Compound; Space group; Functional; Remark; Formation energy [eV per atom]; experiment
C15 HfCo2; Fd-3m; revPBE+D3; -; -0.4; formation enthalpy -118.2 kJ/mol (298 K, direct synthesis calorimetry)
tetragonal LaAg2InO2Se2; P4mm; r²SCAN; -; -1.4; -
Nb9Ir; C2/m; PBEsol; -; -0.2; -
tetragonal In5PBi2Sb2; I-4m2; N12; doubtful: it includes the strain energy of another functional's geometry; 0.0; -
orthorhombic CuGaSn; Fmmm; LDA; doubtful: it includes the strain energy of another functional's geometry; 0.0; -
In2Al3AsSb4; Cm; PBEsol; -; -0.1; -
cubic Nb6InBi; Pm-3; r²SCAN; -; 0.0; -
monoclinic Na3CrV2Te6; C2/m; r²SCAN+rVV10; -; -0.8; -